CuAl2AsSe2 (I-4m2) was studied in r²SCAN (remark: doubtful: two programs disagree under PBEsol), where its directionally averaged lattice thermal conductivity κL at 300 K equals 8.768 W/m·K and its average κL at 300 K (isotopically pure) equals 8.901 W/m·K.
ordered Ge0.25Si0.75 (P-4m2, #115) (external pressure of 6 GPa) was studied in GGA-PBEsol (remark: doubtful), where its directionally averaged lattice thermal conductivity κL at 300 K equals 57.05 W/m·K, its 300 K lattice thermal conductivity (LTC) transverse to the c axis equals 61.22 W/m·K, its lattice thermal conductivity parallel to c (300 K) equals 48.70 W/m·K and its average κL at 300 K (isotopically pure) equals 63.53 W/m·K. As measured, Ge0.25Si0.75 (alloy, amorphous) has a thermal conductivity of 0.76 W/(m K) (298 K, sputtered film, out-of-plane), a thermal conductivity of 0.76 W/(m K) (298 K, cross-plane, sputtered film) and a thermal conductivity of 0.76 W/(m K) (film, differential 3-omega).
Within r²SCAN, ordered InP0.25Sb0.75 (P-4m2, #115) (remark: doubtful: two programs disagree under PBEsol) is found to have a directionally averaged lattice thermal conductivity κL at 300 K of 10.59 W/m·K, a 300 K lattice thermal conductivity (LTC) transverse to the c axis of 11.50 W/m·K, a lattice thermal conductivity parallel to c (300 K) of 8.765 W/m·K and an average κL at 300 K (isotopically pure) of 10.63 W/m·K.
quartz (silicon(IV) oxide) (P3221, #154) was studied in PET-OMat-S+D3(BJ) (machine-learned potential), where its directionally averaged lattice thermal conductivity κL at 300 K equals 7.313 W/m·K, its 300 K lattice thermal conductivity (LTC) transverse to the c axis equals 5.406 W/m·K, its lattice thermal conductivity parallel to c (300 K) equals 11.13 W/m·K and its average κL at 300 K (isotopically pure) equals 7.331 W/m·K. As measured, SiO2 (P3221) has a thermal conductivity of 7.7 W/(m K) (quartz, at Earth-surface temperature), a thermal conductivity of 6.21 W/(m K) (single crystal, in the basal plane, 300 K, TPRC recommended value from compiled measurements) and a thermal conductivity of 13 W/(m K) (quartz, single crystal, along c, 298 K).
InAl3P2As2 (Cmm2, #35) was studied in PET-MAD-S 1.6 (machine-learned potential), where its directionally averaged lattice thermal conductivity κL at 300 K equals 25.95 W/m·K and its average κL at 300 K (isotopically pure) equals 26.01 W/m·K.
Within PET-MAD-S 1.6 (machine-learned potential), CdHg2Te3 (I-4m2, #119) is found to have a directionally averaged lattice thermal conductivity κL at 300 K of 1.075 W/m·K, a 300 K lattice thermal conductivity (LTC) transverse to the c axis of 1.121 W/m·K, a lattice thermal conductivity parallel to c (300 K) of 0.982 W/m·K and an average κL at 300 K (isotopically pure) of 1.078 W/m·K.
gallium sesquioxide (R3m, #160) was studied in PET-OMat-S (machine-learned potential), where its directionally averaged lattice thermal conductivity κL at 300 K equals 5.818 W/m·K, its 300 K lattice thermal conductivity (LTC) transverse to the c axis equals 5.765 W/m·K, its lattice thermal conductivity parallel to c (300 K) equals 5.924 W/m·K and its average κL at 300 K (isotopically pure) equals 5.841 W/m·K. Experimentally, Ga2O3 (β, C2/m) has a thermal conductivity of 21 W/(m K) and a thermal conductivity of 20 W/(m K).
Within PET-MAD-S 1.6 (machine-learned potential), cadmium diphosphide (I4122, #98) is found to have a directionally averaged lattice thermal conductivity κL at 300 K of 5.035 W/m·K, a 300 K lattice thermal conductivity (LTC) transverse to the c axis of 4.126 W/m·K, a lattice thermal conductivity parallel to c (300 K) of 6.854 W/m·K and an average κL at 300 K (isotopically pure) of 5.129 W/m·K. As measured, CdP2 (P43212) has a thermal conductivity of 15 W/(m K) (single crystal, 300 K).